Formula & Space group & Functional & Bulk modulus B$_{0}$ [GPa] & experimental value \\
\hline
SrSiTeO$_{6}$ & P$\bar{3}$1c, No. 163 & r2SCAN meta-GGA & 122 & - \\
Ta$_{2}$CrPt$_{9}$ & P4/mmm, No. 123 & r2SCAN meta-GGA & 255 & - \\
Cs$_{2}$NaTlF$_{6}$ & Fm$\bar{3}$m, No. 225 & r2SCAN meta-GGA & 39 & - \\
half-Heusler ThRhSb & - & r²SCAN+rVV10 & 124 & - \\
La$_{3}$Y$_{2}$ & R$\bar{3}$m, No. 166 & r2SCAN meta-GGA & 28 & - \\
Fe$_{3}$Ni & P4/mmm, No. 123 & r2SCAN meta-GGA & 186 & - \\
TaNb2In & Cmmm & r2SCAN meta-GGA & 157 & - \\
Ta$_{4}$NbGeB$_{2}$ & I4/mcm, No. 140 & r2SCAN meta-GGA & 245 & - \\
C$_{24}$H$_{22}$Na$_{2}$O$_{12}$P$_{4}$ & P$\bar{1}$, No. 2 & r²SCAN+rVV10 & 28 & - \\
Zr$_{5}$S$_{8}$ & R$\bar{3}$m, No. 166 & MACE-MPA-0 (machine-learned potential) & 66 & - \\
MnFe$_{2}$Co$_{2}$ & P3m1, No. 156 & PET-OMat-S (machine-learned potential) & 72 & - \\
SmNi9In2 & P4/mbm & r2SCAN meta-GGA & 154 & - \\
NbS (niobium(II) sulfide) & Pnma, No. 62 & r2SCAN meta-GGA & 130 & - \\
Ir$_{3}$Si$_{7}$ & Im$\bar{3}$m, No. 229 & r2SCAN meta-GGA & 206 & - \\
ZrSiO$_{4}$ (zirconium(IV) silicate) & I4$_{1}$/amd, No. 141 & SCAN & 228 & bulk modulus = 229.3 GPa (single crystal, 295 K, Voigt-Reuss-Hill average of measured adiabatic elastic constants) \\
Ca$_{7}$TiN$_{6}$ & Ibam, No. 72 & r2SCAN meta-GGA & 91 & - \\
PtSnSe & Pca21 & r2SCAN meta-GGA & 117 & - \\
Sc$_{5}$O$_{5}$N & C2/m, No. 12 & r2SCAN meta-GGA & 180 & - \\
MgInO(PO$_{4}$) & Pnnm, No. 58 & r²SCAN+rVV10 & 84 & - \\
TiMnPt$_{2}$ & P4/mmm, No. 123 & r2SCAN meta-GGA & 190 & - \\
Pb7Sb2F20 & C2/m & r²SCAN+rVV10 & 55 & - \\
Sr$_{2}$Au$_{3}$Sn & R$\bar{3}$m, No. 166 & GGA-PBEsol & 71 & - \\
Mn$_{2}$Al & Cmcm, No. 63 & r2SCAN meta-GGA & 72 & - \\
IrPd11Au4Sn12Sb4 & Cm & r2SCAN meta-GGA & 111 & - \\